Calculations on Ag2Sn3 (P-3m1) with DFT (PBEsol) yield a lowest zone-center optical phonon frequency (negative if imaginary) of 50.85 cm-1.

Calculations on Ga3Be on an amorphous HfO2 substrate with DFT (r2SCAN) (remark: a learned potential made the glass; this method failed a lab check: effective work function on HfO₂) yield an effective work function (EWF) of 3.674 eV.

Calculations on La4RhPtTe2 (P2/m) with r²SCAN+rVV10 yield a real part of the relative permittivity at 633 nm of 6.9 and an imaginary dielectric function ε_2(633 nm) of 5.1.

Calculations on interstitial Y in Y4Al2O9 (P21/c) with r²SCAN with HSE06 band edges yield a trap level E_t − E_v (3+/2+) of 4.74 eV, a trap depth E_c − E_t (3+/2+) of 1.30 eV, a trap level E_t − E_v (2+/+) of 4.99 eV, a trap depth E_c − E_t (2+/+) of 1.05 eV, a trap level E_t − E_v (+/0) of 5.19 eV and a trap depth E_c − E_t (+/0) of 0.85 eV.

Calculations on Au2NiGa (P4/mmm) with DFT (r2SCAN) yield a lowest zone-center optical phonon frequency (negative if imaginary) of 52.11 cm-1.

With r²SCAN+D3(BJ), we obtain for CdI2-type tin diselenide (uniaxial [11-20] strain of +1.5%) (remark: doubtful) a c-axis lattice thermal conductivity at 300 K of 1.487 W/m·K. In the lab, unstrained SnSe2 (P-3m1) shows a thermal conductivity of 0.9 W/(m K) (single crystal, along c, 300 K, laser flash).

With hybrid DFT (HSE06), we obtain for Cu2Mo3 (I4/mmm, No. 139) a calculated E_gap of 0.00 eV.

Calculations on Pb (111) in contact with Mo2C (111) with r²SCAN+rVV10 yield a work of interfacial separation per unit area of 2.02 J m-2, a min(W_sep, 2γ_metal) of 0.931 J m-2, a contact angle of 0 ° and a film–substrate separation of 1.69 Å.